Calculations on KCuFCl2 (space group I4/mcm) with LDA (remark: doubtful: it includes the strain energy of another functional's geometry) yield a heat of formation of -1.63 eV atom⁻¹.

With r2SCAN with HSE06 band edges, we obtain for a Sc self-interstitial in wolframite-type scandium orthotantalate (space group P2/c) a ZPL energy for hole capture by the +2 charge state of 4.18 eV, a lattice relaxation energy for hole capture by the +2 charge state of 0.61 eV, a mean energy of the phonons coupled to hole capture by a centre of charge +2 of 73 meV, a lower bound on the Huang–Rhys factor S for hole capture in charge state +2 of 8.3, a classical hole capture barrier (q = +2) of 5.21 eV and a luminescence band maximum for radiative capture of a hole by the defect with charge +2 of 3.57 eV.

Calculations on C12H12Br4CuN2 (space group P-1) (+1.6% (100) biaxial strain, out-of-plane dimension fixed) with r2SCAN+rVV10 (remark: doubtful: a missing or small moment may come from starting with too little spin, or none) yield a D(E) averaged from about 0.4 eV below to about 0.4 eV above EF of 0.090 states/eV per atom.

With r2SCAN with HSE06 band edges, we obtain for a Cu self-interstitial in 2H-copper aluminum dioxide (growth conditions most conducive to defect formation) a defect formation energy at mid-gap of 3.68 eV.

With r2SCAN, we obtain for Ba2Sb2Te5 (space group Pnnm) a net magnetization of 0.00 μ_B/atom.

With r2SCAN with hybrid band edges, we obtain for the Ga0.8Al0.2O1.5/GaAs interface (remark: a learned potential made the glass; this method failed its lab check) a CBO (Ga0.8Al0.2O1.5 relative to GaAs) of 0.15 eV and a VBO (hole barrier) of 3.63 eV.

Calculations on C54 titanium disilicide (-3.6% (001) biaxial strain, out-of-plane dimension fixed) with HSE06 yield a frequency of the lowest Γ-point optical mode (negative values denote imaginary frequencies) of 209.3 cm-1.

Calculations on HfLi2AgAuHg (space group Pm) ((1,1) superlattice) with HSE06 yield a D(E) averaged from about 0.4 eV below to about 0.4 eV above EF of 0.314 states/eV per atom.

With r2SCAN+rVV10, we obtain for a neutral O monovacancy in Na2LiBiO4 (space group P2/c) (oxygen chemical potential at its upper limit) an E_f of 2.16 eV.

With r2SCAN, we obtain for Ni7GaSi2 (space group I4/mmm) a heat of formation of -0.35 eV atom⁻¹.

Calculations on sulvanite copper niobium sulfide (space group P-43m) (evaluated at temperature T = 600 K) with r2SCAN yield a lattice thermal conductivity κL of 2.0 W m⁻¹ K⁻¹, an isotopically pure lattice thermal conductivity of 2.0 W m⁻¹ K⁻¹, a lattice thermal conductivity κL for 100 nm grains of 1.4 W m⁻¹ K⁻¹, a lattice thermal diffusivity αL of 1.0 mm²/s, an isochoric volumetric heat capacity of 1.95 MJ/(m³ K) and an anharmonic phonon line width in % of frequency (heat-capacity-weighted average) of 5.8.

With r2SCAN+rVV10, we obtain for melt-quenched amorphous B0.74H0.26 (1.725 g/cc) (remark: a learned potential made the glass) a tensile modulus of 137.538 GPa, an average atomic coordination of 6.031, a mean bond distance of 1.787 angstrom, an E_form of 0.094 eV atom⁻¹ and a pressure of -0.732 GPa.

Calculations on the (1 1 0) facet of Nd3Au3Bi4 (space group I-43d) (terminated by 2 Bi, with NdAu beneath) with r2SCAN+rVV10 yield a WF of 4.50 eV.

Calculations on melt-quenched amorphous Si0.1B0.78H0.12 (2.146 g/cc) with r2SCAN+rVV10 (remark: a learned potential made the glass) yield a Cahill-Pohl minimum thermal conductivity at 300 K of 1.8 W m⁻¹ K⁻¹, a high-T Cahill-Watson-Pohl minimum thermal conductivity of 3.0 W m⁻¹ K⁻¹, a longitudinal wave velocity of 10.5 km/s and a shear-wave velocity VS of 6.39 km/s.

With r2SCAN, we obtain for BaAu4Ga4 (space group P4_2/nmc) a magnitude of the Ga quadrupole coupling constant of 7.83 MHz and a highest zero-field quadrupole resonance frequency of the Ga nuclei of 3.91 MHz.

With PBEsol, we obtain for hcp metallic silver (space group P6_3/mmc) a V/N of 16.7 Å³ per atom. As measured, Ag (P63/mmc) has a volume of 17.81 Å³/atom (diffraction).